Calculated properties

zinc-blende ZnS (F-43m), +2.4% biaxial strain in the (001) plane | PBEsol (remark: doubtful) | ⟨σ∥⟩ (tension positive): 1.847 GPa
rhombohedral Al1 In1 N2 (R3m), -0.8% biaxial strain in the (0001) plane | r2SCAN | calculated Eg: 1.22 eV; vs lab value: Al0.5In0.5N (alloy, wurtzite, P63mc): optical gap = 2.56 eV (film, sputtered on sapphire, degenerate n-type 10^20-10^21 cm-3, Burstein-Moss shifted)
LiCa2PdH6 (P4/mmm) | r2SCAN | crystal density: 3.32 g/cm^3 | energy relative to the most stable decomposition products: 49 meV/atom | crystal binding energy relative to isolated atoms: 2.92 eV per atom | Fermi-level density of states: 0.14 per eV per atom
orthorhombic Co4 O12 Ra3 Rb1 (Pmm2) | r2SCAN+U (remark: the crystal is unstable) | decomposition energy per O₂ released: -0.63 eV per molecule
tetragonal Hf1 O8 Th3 (I4̄2m) | r2SCAN | crystal density: 9.80 g/cm^3 | energy relative to the most stable decomposition products: 71 meV/atom | crystal binding energy relative to isolated atoms: 7.93 eV per atom
tetragonal Cs1 Na1 Te2 (I4/mcm) | HSE06 | calculated direct gap Eg^dir: 1.84 eV
rock-salt NaBr, at 1 GPa | PET-OMAD-S (machine-learned potential) | volume per atom: 25.0 Å³ per atom; vs lab value: NaBr (Fm-3m) at ambient pressure: volume = 26.64 Å³/atom (diffraction)
monoclinic B2 La1 N3 (Cm), temperature: 300 | r2SCAN | highest principal lattice thermal conductivity (LTC) at 300 K from an r2SCAN phonon BTE calculation: 28.19 W/(m K) | direction-averaged phonon thermal conductivity of the isotopically pure crystal at 300 K from the Boltzmann transport equation with r2SCAN: 24.91 W/(m K) | proportion of heat-carrying phonon scattering due to four-phonon interactions in an r2SCAN BTE calculation at 300 K: 7 % | phonon MFP at 50% of cumulative κL at 300 K from the Boltzmann transport equation with r2SCAN: 46.1 nm
cubic NaZnF₃ | PET-OMAD-S (machine-learned potential) (remark: without LO-TO splitting) | highest Γ-point phonon frequency: 470 cm⁻¹
layered α-LiAlO₂ | PBEsol | bulk modulus B0: 148 GPa
cubic Hf1 Rh3 (Pm3̄m) | PBEsol | volume per atom: 14.7 Å³ per atom; vs lab value: volume = 14.96 Å³/atom (diffraction)
hexagonal Al3 Ir1 (P6₃/mmc), -3% biaxial strain in the (0001) plane | RPBE | N(E) within ~0.2 eV of EF: 0.234 states/eV per atom | strain energy: 38.80 meV/atom | ⟨σ∥⟩ (tension positive): -13.95 GPa
Al (Fm-3m), -1.5% biaxial strain in the (001) plane | r2SCAN (remark: doubtful: the k-mesh, or the interpolation on it, may be too coarse) | basal-plane resistivity due to electron-phonon scattering at 300 K: 1.937 μΩ-cm | 300 K lattice-scattering resistivity along c: 1.917 μΩ-cm | electron-phonon coupling parameter: 0.347 | electron mean free path λ (300 K): 30.12 nm; vs lab value: unstrained Al (Fm-3m): electron–phonon coupling constant = 0.38 (by McMillan's formula, inverted McMillan formula from Tc and the Debye temperature); unstrained Al (fcc, Fm-3m): resistivity = 2.65 μΩ cm (300 K), resistivity = 2.66 μΩ cm (300 K, eddy current conductivity)
monoclinic Cu1 F14 Na2 V2 (C2) | HSE06+D3 | calculated Eg: 3.24 eV
B3 AgCl | HSE06 | calculated direct gap Eg^dir: 2.68 eV; vs lab value: AgCl (Fm-3m): smallest direct gap = 5.15 eV
triclinic K2 Mn3 O17 V8 (P1) | r2SCAN+U | calculated direct gap Eg^dir: 0.56 eV